Compound & Space group & Case & Theory & Remark & Result & observed \\
\hline
Sr2IrO4 & I41/acd & - & DFT (r2SCAN) & - & volume at 300 K 14.04 Å³/atom; density at 300 K 7.29 g/cm³; static bulk modulus 142 GPa; bulk modulus at 0 K 138 GPa & volume = 13.89 Å³/atom (diffraction), bulk modulus = 162 GPa (20 K, synchrotron powder XRD in a diamond anvil cell with helium) \\
V$_2$Te & P4/nmm & - & DFT (LDA) & - & density of states within about 0.4 eV of the Fermi level 0.851 states/eV per atom & - \\
Ca$_2$Al$_2$Sn$_2$O$_9$ & Pbcn & N substituting for O, site 4c at 0 0.47 0.25 & DD-RSH-CAM & - & transition level above valence band (+1/0) 2.87 eV; transition level below conduction band (+1/0) 3.79 eV; transition level above valence band (0/-1) 4.43 eV; transition level below conduction band (0/-1) 2.23 eV & - \\
Mg$_2$Au$_4$AlSn & R$\bar{3}$m & - & DFT (r2SCAN) & - & mean Bader charge (Mg) 1.65 e; mean Bader charge (Au) -1.35 e; mean Bader charge (Al) 1.81 e; mean Bader charge (Sn) 0.31 e & - \\
SrCa2Bi2 & P-3m1 & at 600 K & r2SCAN+rVV10 & - & frequency below which heat is carried in 100 nm grains (50%) 36 cm-1; frequency below which heat is carried in 100 nm grains (90%) 72 cm-1 & - \\
YGe$_2$TaO$_8$ & I$\bar{4}$m2 & - & DFT (r2SCAN) & - & hole mass (in the ab plane) 2.7 m_e; hole mass (along c) 4.8 m_e & - \\
Pd$_3$Ag$_4$ & Immm & - & BEEF-vdW & - & volume 17.2 Å³ per atom & - \\
Ba$_2$SrBi$_2$ & P$\bar{3}$m1 & at 600 K & r2SCAN+rVV10 & - & median free path (heat carriers) 9.2 nm; median speed (heat carriers) 1.5 km/s; median lifetime (heat carriers) 5.3 ps & - \\
Nd3AlSe6 & Cmc21 & - & r2SCAN, on the structure from HSEsol & - & electronic permittivity in r2SCAN 6.73 & - \\
Nb2AuB2 & Cmmm & - & DFT (r2SCAN) & - & plasma frequency 4.28 eV; rms Fermi velocity 5.03 ×10⁵ m/s; resistivity times mean free path 15.3 ×10⁻¹⁶ Ω m²; lowest plasma frequency 2.96 eV; highest plasma frequency 5.00 eV; resistivity times mean free path along best axis 11.5 ×10⁻¹⁶ Ω m² & - \\
MgGa$_5$ & R32 & - & hybrid DFT (HSE06) & - & density of states within about 0.2 eV of the Fermi level 0.343 states/eV per atom & - \\
Heusler Rh2MnSn & Fm-3m & - & SCAN & - & formation energy -0.57 eV per atom & - \\
MnN$_2$Br$_2$ & C2/m & - & r2SCAN+rVV10 & - & mean electron effective mass 5.50 electron masses & - \\
MgNiSi & P4/nmm & - & DFT (r2SCAN) & - & permittivity at 633 nm (ε1) -2.6; permittivity at 633 nm (ε2) 7.8 & - \\
Na4Si2Se5 & P-1 & - & DFT (r2SCAN) & - & volume 24.4 Å³ per atom & - \\
Ba(SCN)Cl & P2$_1$/m & - & PBEsol ΔSCF, scaled to measurement & - & estimated energy of Ce³⁺'s lowest 4f-5d absorption 3.86 eV & - \\
MnRhTeO6 & P-31c & - & r2SCAN+U & - & mean phonon frequency 375 cm-1; Debye temperature of the mean phonon frequency 720 K; widest phonon gap 54 cm-1; zero point energy 69.8 meV/atom; isochoric specific heat at 298 K 0.440 J/(g K) & - \\
BaCu$_4$SeS$_2$ & P4/mmm & - & DFT (r2SCAN) & - & mean Bader charge (Ba) 1.41 e; mean Bader charge (Cu) 0.42 e; mean Bader charge (Se) -0.84 e; mean Bader charge (S) -1.13 e & - \\
CsTaB$_2$O$_6$ & Pmn2$_1$ & Ti substituting for Ta, in the growth that favours it most & r2SCAN with HSE06 band edges & further charges may be stable & formation energy with Fermi level at valence band top (charge +1) 0.58 eV; formation energy with Fermi level at valence band top (charge 0) 1.75 eV; formation energy with Fermi level at valence band top (charge -1) 3.12 eV; formation energy with Fermi level at valence band top (charge -2) 8.10 eV & - \\
triclinic WHg2Br8 & P-1 & - & r2SCAN+rVV10 & - & electrons per atom (filled shells, Hg 5d) 10; band centre from the valence band top (filled shells, Hg 5d) -6.54 eV; electrons per atom (filled shells, W 5d) 4.6; electrons per atom (filled shells, Br 4p) 5.3; band centre from the valence band top (filled shells, Br 4p) -3.02 eV & - \\
ordered W$_{0.25}$Mo$_{0.75}$S$_2$ & P$\bar{6}$m2 & at 300 K & r2SCAN+rVV10 & - & median free path (heat carriers) 220 nm; median speed (heat carriers) 3.4 km/s; median lifetime (heat carriers) 49 ps & - \\
AlF$_3$ & Cmcm & Li at an interstitial site & r2SCAN with HSE06 band edges & - & zero phonon line (hole capture at charge 0) 9.36 eV; relaxation energy (hole capture at charge 0) 0.98 eV; mean phonon energy (hole capture at charge 0) 59 meV; lower bound on the Huang Rhys factor (hole capture at charge 0) 16.6; classical barrier to nonradiative capture (hole capture at charge 0) 18.01 eV; emission peak if radiative (hole capture at charge 0) 8.38 eV & - \\
Ni5RuPt4 & P4/mmm & - & DFT (r2SCAN) & - & mean Bader basin volume (Ni) 9.9 Å³; mean Bader basin volume (Ru) 14.1 Å³; mean Bader basin volume (Pt) 16.2 Å³ & - \\
YInS$_2$ & R3m & p-type carriers & HSE06 + SOC & - & Seebeck coefficient at 300 K (doping 1e+18 per cm³) 366 μV/K; Seebeck coefficient at 300 K (doping 1e+19 per cm³) 179 μV/K; Seebeck coefficient at 300 K (doping 1e+20 per cm³) 53 μV/K & - \\